How well do first-principles methods describe olivine LiCoPO4?

### Young's modulus
| source | value | notes |
|---|---|---|
| experiment | 106 GPa | polycrystal, 98% dense, nanoindentation |
| experiment | 137 GPa | polycrystal, 98% dense, nanoindentation |
| r2SCAN+U | 140 GPa | calculated |

### Curie-Weiss temperature
| source | value | notes |
|---|---|---|
| experiment | -90 K | - |
| r2SCAN+U | -41 K | calculated |

### Band gap
| source | value | notes |
|---|---|---|
| experiment | 4.6 eV | optical gap, powder, main absorption edge in diffuse reflectance |
| rev-vdW-DF2 | 0.29 eV | calculated |
| HSE06 | 4.57 eV | calculated |
| LDA | 0.00 eV | calculated |
| r2SCAN+U | 3.39 eV | calculated |